Crystal & Space group & System & Functional & Remark & Result & lab value \\
\hline
LiEu2CN2Br3 & #227 & - & r²SCAN and HSE06 & - & static dielectric constant 12.2 & - \\
C6H18CaN2O7 & C2/c & - & r²SCAN+SOC & - & valence spin splitting 0.00 meV; valence spin splitting coefficient α 0.00 eV Å; conduction spin splitting 0.00 meV; conduction spin splitting coefficient α 0.00 eV Å & - \\
trigonal potassium hexafluorogermanate & - & - & DFT (PBEsol) & - & formation energy -2.78 eV per atom & formation enthalpy -2603 kJ/mol (at 298 K, by solution calorimetry) \\
Ga4Y2La & #71 & - & r2SCAN meta-GGA & - & interband ε2 (3 eV) 13; interband ε2 (5 eV) 9.7 & - \\
TaZn5 & Cmmm & - & r2SCAN meta-GGA & - & electrons per atom (filled shells, Ta 5d) 5.2; band centre from the Fermi level (filled shells, Ta 5d) -2.04 eV; electrons per atom (filled shells, Zn 3d) 10; band centre from the Fermi level (filled shells, Zn 3d) -7.63 eV & - \\
Ni4Rh & I4/m & - & DFT (PBEsol) & - & density of states within about 0.2 eV of the Fermi level 1.430 states/eV per atom; spin polarisation near the Fermi level -49.04 %; largest spin moment on one atom 0.734 μB & - \\
Y3ONS2 & C2/m & Mg on Y's site, site 4i at 0.2 0 0.67, in the growth that favours it most & r²SCAN with HSE06 band edges & further charges may be stable & formation energy with Fermi level in mid gap 1.49 eV & - \\
IrNiSi2 & #25 & - & r2SCAN meta-GGA & - & states at the Fermi level 0.29 per eV per atom & - \\
zinc-blende beryllium telluride & - & - & revPBE & - & lattice constant a 5.707 Å & a = 5.622 Å \\
MoCaF5 & #14 & - & r²SCAN+U & - & bulk over shear modulus 1.91; longitudinal sound speed 4.48 km/s; transverse sound speed 2.49 km/s; mean sound speed 2.77 km/s; Debye temperature 331 K; minimum lattice thermal conductivity 0.85 W/(m K) & - \\
GaInSr2O5 & #36 & - & r2SCAN meta-GGA & - & field gradient Vzz (In) 11.6 ×10²¹ V/m²; field gradient's asymmetry (In) 0.69; quadrupole coupling size (In) 216 MHz; highest NQR line (In) 34.6 MHz; field gradient Vzz (Ga) 3.20 ×10²¹ V/m²; field gradient's asymmetry (Ga) 0.67 & - \\
α-Ga4GeO8 & - & - & r2SCAN meta-GGA & - & mean on site force constant (Ga) 336 N/m; mean on site force constant (Ge) 410 N/m; mean on site force constant (O) 272 N/m & - \\
SrCaB5O9Cl·H2O & P1 & - & r2SCAN meta-GGA & - & bulk over shear modulus 1.66; longitudinal sound speed 7.13 km/s; transverse sound speed 4.12 km/s; mean sound speed 4.57 km/s; Debye temperature 623 K; minimum lattice thermal conductivity 1.8 W/(m K) & - \\
Ca2RhZn & P21/m & - & r2SCAN meta-GGA & metallic, and in good metals electrons carry most of the heat & bulk over shear modulus 1.91; longitudinal sound speed 4.17 km/s; transverse sound speed 2.31 km/s; mean sound speed 2.58 km/s; Debye temperature 266 K; minimum lattice thermal conductivity 0.59 W/(m K) & - \\
C3H16N2O8P2 & #15 & - & r²SCAN+rVV10 & - & field gradient Vzz (P) -3.82 ×10²¹ V/m²; field gradient's asymmetry (P) 0.85; field gradient Vzz (N) 2.57 ×10²¹ V/m²; field gradient's asymmetry (N) 0.46; quadrupole coupling size (N) 1.27 MHz; highest NQR line (N) 1.10 MHz & - \\
CrNa2OCl5 & #8 & - & r2SCAN meta-GGA & - & volume 23.6 Å³ per atom & - \\
Ti3AsSe3 & P63/m & (0001) surface, 3.5 Å film & DFT (PBEsol) & - & surface energy 0.72 J/m² & - \\
CrB-type niobium monoboride & - & - & r²SCAN+rVV10 & - & formation energy -0.87 eV per atom & - \\
FeLaSi & #129 & - & r2SCAN meta-GGA & - & highest mode slope 5.6 cm-1/GPa; highest mode Gruneisen parameter 1.06; least Gruneisen parameter of modes from 50 cm-1 0.67; bulk modulus 61 GPa & - \\
SnGe7C4 & #156 & - & HSE06 hybrid DFT & - & volume 15.9 Å³ per atom & - \\
hexagonal YCuO2(11-22)/cubic AlSb(100) & - & - & r²SCAN+rVV10 & - & work of separation 1.94 J/m²; shortest distance across 1.71 Å; interface dipole -1.10 eV & - \\
Cs2CoNbS4 & P-1 & - & r²SCAN+rVV10 & - & hole mass (along [110]) 1.6 m_e; hole mass (at 10° from the normal to the ab plane) 20 m_e & - \\
Sn12Ni4Y & #204 & - & r2SCAN meta-GGA & - & interband ε2 (0.5 eV) 111; interband ε2 (0.75 eV) 67; interband ε2 (1 eV) 51; interband ε2 (1.25 eV) 54; interband ε2 (1.5 eV) 42; interband ε2 (2 eV) 33 & - \\
PtSiP & #4 & - & HSE06 hybrid DFT & - & calculated band gap 0.50 eV & - \\
CuLaBaTe3 & #62 & - & r²SCAN+rVV10 & - & field gradient Vzz (Ba) -2.74 ×10²¹ V/m²; field gradient's asymmetry (Ba) 0.45; quadrupole coupling size (Ba) 15.6 MHz; highest NQR line (Ba) 8.08 MHz; field gradient Vzz (La) 1.40 ×10²¹ V/m²; field gradient's asymmetry (La) 0.63 & - \\
non-crystalline TiZrMgOx (Ti:Zr:Mg = 60:28:12) & - & - & r²SCAN+rVV10 & a learned potential made the glass & harmonic heat capacity (100 K) 0.213 J/(g K); harmonic heat capacity (150 K) 0.351 J/(g K); harmonic heat capacity (200 K) 0.461 J/(g K); harmonic heat capacity (250 K) 0.544 J/(g K); harmonic heat capacity (300 K) 0.604 J/(g K); harmonic heat capacity (400 K) 0.682 J/(g K) & - \\
RhSbAs & #14 & H interstitial (H_i) & DD-RSH-CAM & - & transition level above valence band (+1/0) 0.37 eV; transition level below conduction band (+1/0) 0.00 eV & - \\
V5Ba2O9 & #123 & - & r²SCAN+U & - & volume 11.9 Å³ per atom & - \\
ZrScBa2O6 & #225 & - & r2SCAN meta-GGA & - & lowest optical phonon at the zone centre (negative if imaginary) 82.34 cm⁻¹ & - \\
Mo2TaZr & #44 & - & r2SCAN meta-GGA & - & unscreened plasma energy of free electrons 5.73 eV; least unscreened plasma energy over polarisations 4.93 eV; lowest plasmon 13.55 eV; plasmonic quality −ε1/ε2 at 633 nm 0.03; sunlight absorbed by an opaque piece 36 %; daylight through a 10 nm film 17 % & - \\
Ti2La5O12 & #12 & - & r2SCAN meta-GGA & In frozen waves, with the same functional and other k-points, the mode nearest to the one at 22 cm⁻¹ lies at 4, so that frequency is doubtful & percent change of axes for 1 percent of volume (a) 0.27; percent change of axes for 1 percent of volume (b) 0.30; percent change of axes for 1 percent of volume (c) 0.45 & - \\
Na3PrY2Te6 & C2/m & - & r²SCAN+rVV10 & - & electron density of states mass 1.3 m_e; effective density of conduction states at 300 K 3.5e+19 per cm³; distance to the next conduction band 0.25 eV; hole mass 0.57 m_e; hole density of states mass 1.1 m_e; effective density of valence states at 300 K 2.8e+19 per cm³ & - \\